Computed values

double perovskite LiLa2TaO6 (pressurized to 6 GPa) was studied in MACE-MPA-0 (machine-learned potential), where its average volume per atom equals 12.6 A^3/atom.
Within r²SCAN+rVV10, CsTbSe4 [P4/nbm] is found to have an average volume per atom of 29.2 A^3/atom.
Y2O2Se [P-3m1] (+3.6% equibiaxial strain in (0001)) was studied in r2SCAN meta-GGA, where its average volume per atom equals 18.1 A^3/atom.
Within MACE-MPA-0 (machine-learned potential), In3Al2GaN5As [Cm] (under uniaxial strain of -1% in the [010] direction) is found to have an average volume per atom of 14.9 A^3/atom.
Within r2SCAN meta-GGA, CoSi2 [I4/mcm] is found to have an average volume per atom of 11.8 A^3/atom. As measured, CoSi2 (Fm-3m) has a volume of 12.87 Å³/atom (diffraction).
C14H15N5O4 [P-1] was studied in r²SCAN+rVV10, where its average volume per atom equals 9.2 A^3/atom.
InGa5Bi6 [P3m1] (pressurized to 8 GPa) was studied in optPBE-vdW, where its average volume per atom equals 29.7 A^3/atom.
AlTa3N4 [Pm-3m] was studied in r2SCAN meta-GGA, where its average volume per atom equals 10.3 A^3/atom.
C30H12O4 [P-1] was studied in r²SCAN+rVV10, where its average volume per atom equals 9.4 A^3/atom. Measurements on it find a volume of 9.88 Å³/atom (298 K, diffraction).
Sc3Zr2N5 [C2/m] was studied in r2SCAN meta-GGA, where its average volume per atom equals 11.6 A^3/atom.
Within WC, Nb3WC2N2 [P3m1] is found to have an average volume per atom of 10.5 A^3/atom.
Au2Ag3 [R-3m] was studied in SevenNet-l3i5 (machine-learned potential), where its average volume per atom equals 18.0 A^3/atom.
Within r2SCAN meta-GGA, TiWB2 [Amm2] is found to have an average volume per atom of 10.3 A^3/atom.
Within HSE06+D3, MnRhO2(SeO3) [P21/c] is found to have an average volume per atom of 11.2 A^3/atom.
La2Ru3Sn5 [Ibam] was studied in r2SCAN meta-GGA, where its average volume per atom equals 22.5 A^3/atom.
Hf2Co17 [R-3m] was studied in r2SCAN meta-GGA, where its average volume per atom equals 11.9 A^3/atom.